r²SCAN gives Sc3MgRu2 (No. 123) a ΔHf of -0.49 eV/atom.
PBE predicts that Ta4VO4 (No. 65) has a total magnetic moment per atom of 0.07 μB/atom.
PBEsol predicts that NiCuAl (No. 107) has a density of electronic states g(E) within roughly 0.2 eV on either side of the Fermi level of 0.449 states/eV per atom, a Fermi velocity averaged over the Fermi surface of 6.493 10⁵ m/s, an elastic stiffness constant C11 of 173.2 GPa, an elastic stiffness constant C12 of 174.5 GPa, an elastic stiffness constant C13 of 148.4 GPa and an elastic stiffness constant C33 of 209.1 GPa.
r²SCAN+rVV10 gives GdTh2Sb3 (No. 194) (remark: the magnetic order is undecided) a total magnetic moment per atom of 0.00 μB/atom.
PBEsol predicts that KTiSe2 (No. 160) (biaxially strained by -3% in the (0001) plane) has a unit cell dimension a of 3.622 Å, a unit cell dimension c of 23.30 Å, a density ρ of 4.608 g/cm3, an average nearest-neighbour interatomic distance of 2.719 Å, a shortest Se nearest-neighbour distance of 2.578 Å and a longest Se bond length in the first coordination shell of 2.584 Å.
r²SCAN+U gives RbCoF4 (No. 15) a maximum altermagnetic spin splitting of 0.11 eV, a mean altermagnetic band splitting of 0.020 eV and an energy of the lowest non-altermagnetic order relative to the lowest altermagnetic order of 1.9 meV per magnetic atom.
SevenNet-0 (machine-learned potential) gives HfZr2N3 (No. 164) a volume of 12.1 Å^3/atom.
r²SCAN predicts that NbPtAl (Pnma) has a density ρ of 10.97 g/cm3, a crystal binding energy relative to isolated atoms of 5.99 eV/atom and a density of states at the Fermi level of 0.28 per eV per atom.
PBEsol+DMFT at 600 K with a fixed double counting, paramagnetic gives La3Ni4Ge4 (No. 71) a gap in the paramagnetic DMFT spectral function of 0.0 eV, a mass renormalisation factor within DMFT of 1.2, a DMFT Sommerfeld coefficient per mole of formula units of 23.9 mJ/(mol K²), a largest equal-time local moment along one axis in DMFT of 1.01 μ_B and a largest long-lived local moment of the paramagnet along a single axis from dynamical mean-field theory of 0.1 μ_B.
r²SCAN+rVV10 predicts that SrCdI4 (No. 12) has a vacuum level offset ΔE_vac between the two sides of an isolated layer of 0.00 eV.
In experiments on RbLaS2 (R-3m), the volume is 30.54 Å³/atom (293 K, diffraction). PET-OMAD-S (machine-learned potential) predicts that RbLaS2 (No. 166) has a volume of 29.7 Å^3/atom.
Experiment gives YPO4 (I41/amd) a highest zone-centre phonon of 1058 cm⁻¹ (Raman). PET-OMAD-S (machine-learned potential) predicts that xenotime YPO4 (remark: without LO-TO splitting) has a top zone-centre optical mode of 1027 cm⁻¹.
In the lab, Al2O3 (R-3c) shows a refractive index of 1.76 (sapphire, birefringent). r²SCAN with independent particles and HSE06's gap, at 589 nm predicts that α-Al2O3 (R-3c) has an optical constant n at 589 nm of 1.72.
r²SCAN+D3(BJ) predicts that a two-dimensional structure of ordered W0.5Mo0.5STe (No. 8) (2L) has a cleavage energy of 0.64 J/m2.
r²SCAN+rVV10 gives ZrCuGe2 (No. 129) a volume of 16.3 Å^3/atom.
r²SCAN+rVV10 gives Rb4MnZr2Cl12 (No. 166) (remark: the magnetic order is undecided) a maximum local magnetic moment of 4.12 μ_B, a saturation magnetization of 0.00 T and an energy change from FM to the most stable non-FM ordering of -1 meV per magnetic atom.
r²SCAN+rVV10 predicts that La4C2Cl5 (No. 71) has a density ρ of 4.66 g/cm3, a formation energy with respect to competing phases of -34 meV/atom, a crystal binding energy relative to isolated atoms of 5.57 eV/atom and a density of states at the Fermi level of 0.19 per eV per atom.
r²SCAN gives Na3TbCl6 (No. 146) a static dielectric constant κ of 6.0.
WC gives WMoCSi (P3m1) a density of electronic states g(E) within roughly 0.2 eV on either side of the Fermi level of 0.346 states/eV per atom and a Fermi velocity averaged over the Fermi surface of 4.384 10⁵ m/s.
r²SCAN predicts that cubic perovskite AgZnF3 has a total magnetic moment per atom of 0.00 μB/atom.
PBE gives CuBe2BS4 (No. 31) a density ρ of 3.17 g/cm3, a formation energy with respect to competing phases of 2 meV/atom and a crystal binding energy relative to isolated atoms of 4.39 eV/atom.
PET-MAD gives the Ca2MgGe2 (201) surface (No. 127) a NH3 dissociation TS energy from a machine-learning potential on structures it optimized of 0.13 eV, a MLIP molecular adsorption energy of NH3 (MLIP-relaxed structures) of -0.84 eV and an E_ads(dissociated NH3, adjacent fragments, MLIP//MLIP) of -0.67 eV.
r²SCAN predicts that Zr5BeSn3 (No. 193) has a density ρ of 7.28 g/cm3, a formation energy with respect to competing phases of -28 meV/atom, a crystal binding energy relative to isolated atoms of 5.29 eV/atom and a density of states at the Fermi level of 0.70 per eV per atom.
PET-MAD-S 1.6 (machine-learned potential) predicts that ordered Cd0.5Hg0.5S0.5Te0.25Se0.25 (No. 6) (1/1 superlattice) has a Hill-averaged shear modulus GH of 13.53 GPa, a Hill-averaged Young's modulus of 37.13 GPa, a VRH Poisson's ratio of 0.372, a polycrystalline longitudinal elastic wave velocity vl of 3.213 km/s, an isotropic aggregate VS of 1.450 km/s and a Debye temperature from elastic constants of 158.6 K.
PBE predicts that CoPt2Zn (No. 139) has a total magnetic moment per atom of 0.55 μB/atom.
PBEsol predicts that KCuMnF6 (C2/c) has a density ρ of 3.28 g/cm3 and a density of states at the Fermi level of 0.20 per eV per atom.
r²SCAN+rVV10 gives Cu4TiS4 (No. 121) (remark: without LO-TO splitting) a top zone-centre optical mode of 448 cm⁻¹.
HSE06 predicts that BaCaRhH5 (No. 44) has a calculated direct gap Eg^dir of 1.49 eV.
r²SCAN+rVV10 gives Mn2Fe6O11 (No. 12) a volume of 10.6 Å^3/atom.
PBEsol predicts that Mg2PBr (No. 187) (shear strain of +3% between the [1-100] and [11-20] directions) (remark: doubtful: differences from other cells or methods may come from unequal k-meshes, smearings or other settings) has a CBM effective mass of 0.23 m_0.
PBE predicts that RbMnMoF6 (F-43m) has a density ρ of 3.90 g/cm3, a formation energy with respect to competing phases of 59 meV/atom and a crystal binding energy relative to isolated atoms of 4.40 eV/atom.
PBEsol predicts that the (110) surface of Na3Bi (Fm-3m) (8.1 Å film) has a workfunction of 3.58 eV.